First-principles data

compound & symmetry & case & method & remark & result & observed \\
\hline
VTeSe & C2/m & - & hybrid DFT (HSE06) & - & calculated energy gap 0.00 eV & - \\
InGa$_{2}$P$_{3}$ & Cc & - & r²SCAN+rVV10 & - & shear modulus G 48 GPa; Young's modulus 121 GPa & - \\
RuAl$_{2}$ & Fddd & - & HISS & - & mean atomic volume 13.5 Å³ per atom & - \\
CsFe$_{2}$Se$_{3}$ (130) surface & Cmcm & Se termination above Se & r²SCAN+rVV10 & - & occupied surface-state energy referenced to the valence band top 0.38 eV; mean of the two principal surface stresses (tension positive) 0.0 N/m & - \\
C$_{13}$H$_{22}$SSi$_{2}$ & P$\bar{1}$ & - & r²SCAN+rVV10 & - & stiffness matrix element C$_{11}$ 12.0 GPa; stiffness matrix element C$_{12}$ 3.8 GPa; stiffness matrix element C$_{13}$ 5.0 GPa; stiffness matrix element C$_{22}$ 13.9 GPa; stiffness matrix element C$_{23}$ 4.0 GPa; stiffness matrix element C$_{33}$ 24.0 GPa & - \\
CoGe(001)/bcc W(110) interface & - & - & r²SCAN+rVV10 & - & shortest nearest-neighbor distance across the interface 2.24 Å & - \\
NaCdF$_{3}$ & R3c & ε_[11$\bar{2}$0] = -1%, uniaxial & DFT (r2SCAN) & - & calculated E$_{g}$^dir 4.198 eV & - \\
TlSr$_{2}$SbO$_{6}$ & P2$_{1}$/c & - & DFT (r2SCAN) & - & electron effective mass m$_{e}$* along the b direction 0.42 m₀; electron effective mass at 4° from c* 0.50 m₀; electron m* at 4° relative to the a axis 0.57 m₀ & - \\
h-BN & P63/mmc & -1.2% biaxial strain in the (0001) plane & r²SCAN+rVV10 & - & total energy per atom referenced to zero strain 9.505 meV per atom; average in-plane stress (tensile positive) -14.46 GPa & - \\
Sc$_{5}$Pd$_{2}$Au & I4/mcm & - & DFT (r2SCAN) & - & 3d-projected electron count per Sc site in the occupied bands 1.8; Sc 3d-band center vs. E$_{F}$ (occupied states) -1.78 eV; 4d-projected electron count per Pd site in the occupied bands 9.3; Pd 4d-band center vs. E$_{F}$ (occupied states) -3.97 eV; 5d-projected electron count per Au site in the occupied bands 9.6; Au 5d-band center vs. E$_{F}$ (occupied states) -5.15 eV & - \\
SrAu$_{2}$O$_{4}$(110)/CuGaSe$_{2}$(110) interface & - & - & r²SCAN+rVV10 & - & work of interfacial separation 1.57 J/m2; shortest nearest-neighbor distance across the interface 1.83 Å; interfacial dipole energy -0.613 eV & - \\
AgMg$_{2}$AlSe$_{4}$ & I$\bar{4}$2m & F incorporated on the Se sublattice (F$_\text{Se}$), at the defect's most favorable μ limit & r²SCAN+rVV10 with HSE06 band edges & - & E$_{f}$(q = +1, E$_{F}$ = E$_{VBM}$) 0.51 eV; E$_{f}$(q = 0, E$_{F}$ = E$_{VBM}$) 2.82 eV; E$_{f}$(q = -1, E$_{F}$ = E$_{VBM}$) 4.47 eV & - \\
ScPd$_{5}$Sb & P4/mmm & - & DFT (PBEsol) & - & mean atomic volume 16.8 Å³ per atom & - \\
Sr2IrPt3Si4 & P-4m2 & - & DFT (r2SCAN) & - & Fermi-level density of states g(E$_{F}$) in the presence of SOC 0.35 per eV per atom & - \\
C$_{16}$H$_{13}$FN$_{2}$O$_{2}$ & P$\bar{1}$ & - & r²SCAN+rVV10 & - & CBM effective mass 11.00 m₀ & - \\
Sc$_{3}$Mg$_{2}$Cu & P4/mmm & - & DFT (r2SCAN) & - & 400–700 nm absorption cross section per volume of a sphere in water in the small-particle limit 27 μm²/μm³; 700–1350 nm absorption cross section per volume of a sphere in water in the small-particle limit 6.2 μm²/μm³ & - \\
Mg2Ti3O8 & P63mc & Cl on O's site, site 6c at 0.16 0.84 0.27 & r²SCAN with HSE06 band edges & further charges may be stable & emission FWHM at 300 K for hole capture in charge state 0 0.58 eV & - \\
ZnSe & - & - & r²SCAN+D3(BJ) & - & mean atomic volume 22.4 Å³ per atom & volume 22.55 Å³/atom (diffraction) \\
NaMgF$_{3}$ & Pm$\bar{3}$m & - & r²SCAN with spin–orbit coupling & - & split-off energy Δ$_{so}$ 0.033 eV; spin splitting ΔE$_{VB}$ 0.00 meV; spin-splitting parameter α of the valence band 0.00 eV Å; conduction-band spin splitting 0.00 meV; spin-splitting strength α in the conduction band 0.00 eV Å & - \\
Hf$_{5}$TiIn$_{2}$ & C222 & - & r²SCAN+D3(BJ)-ATM & - & energy of mixing ΔE$_{mix}$ (reference states: Ti$_{3}$In and Hf$_{3}$In, both in space group I4/mmm) 16.14 meV per atom & - \\
Ti$_{3}$CS$_{3}$ & P2$_{1}$/m & - & DFT (r2SCAN) & - & shear modulus G 72.3 GPa; Young's modulus 171 GPa; Poisson's ratio 0.18; density 3.92 g/cc; bulk modulus 87.8 GPa; elastic anisotropy index Aᵁ 0.17 & - \\
BaRh$_{4}$Sn$_{2}$Sr & No. 187 & - & DFT (r2SCAN) & - & real part of the dielectric constant at a wavelength of 633 nm -0.81; imaginary part of the dielectric constant at a wavelength of 633 nm 11 & - \\
Ta$_{3}$Pt$_{4}$C & R$\bar{3}$ & - & DFT (r2SCAN) & - & enthalpy of formation -0.46 eV/atom & - \\
AgAsO$_{2}$ & C2 & - & DFT (r2SCAN) & - & vib. free energy (50 K) 53 meV per atom; vib. free energy (100 K) 49 meV per atom; vib. free energy (200 K) 33 meV per atom; vib. free energy (600 K) -109 meV per atom; vib. free energy (1000 K) -319 meV per atom & - \\
TiN & P$\bar{6}$m2 & - & hybrid DFT (HSE06) & - & DOS within ~0.2 eV of E$_{F}$ 0.105 states/eV per atom; spin polarisation in the vicinity of the Fermi level -16.35 %; maximum spin magnetic moment on a single atom 0.779 μ_B & - \\
PtAg$_{3}$ (100) surface & Pm$\bar{3}$m & - & DFT (r2SCAN) & - & surface formation energy 1.28 J/m2 & - \\
In2Ta3Cl9 & C2/m & Ta vacancy, site 8j at 0.13 0.4 0.14, in the growth that favours it most & r²SCAN+rVV10 with HSE06 band edges & further charges may be stable & E$_{f}$(q = 0, E$_{F}$ = E$_{VBM}$) 2.81 eV; E$_{f}$(q = -1, E$_{F}$ = E$_{VBM}$) 3.22 eV; E$_{f}$(q = -2, E$_{F}$ = E$_{VBM}$) 3.83 eV; E$_{f}$(q = -3, E$_{F}$ = E$_{VBM}$) 5.37 eV & - \\
VCuSb & I4/mmm & - & DFT (r2SCAN) & - & 5p-projected electron count per Sb site in the occupied bands 3.8; Sb 5p-band center vs. E$_{F}$ (occupied states) -3.66 eV & - \\
Zr4CS & C2/m & - & DFT (r2SCAN) & - & ⟨V$_{Bader}$⟩(Zr) 19.4 Å^3; ⟨V$_{Bader}$⟩(C) 15.2 Å^3; ⟨V$_{Bader}$⟩(S) 20.7 Å^3 & - \\
BaLaMnSnO$_{6}$ & Cm & - & r²SCAN+U & has imaginary modes; without LO-TO splitting & ω$_{max}$(Γ) 702 cm⁻¹ & - \\
Y3As2S & Immm & - & r²SCAN+rVV10 & - & net spin moment 0.00 Bohr magnetons per atom & - \\
RaMg$_{2}$(AsO$_{4}$)$_{2}$ & R$\bar{3}$ & - & DFT (r2SCAN) & - & ab-plane effective electron mass 0.41 m₀; effective electron mass in the c direction 0.46 m₀ & - \\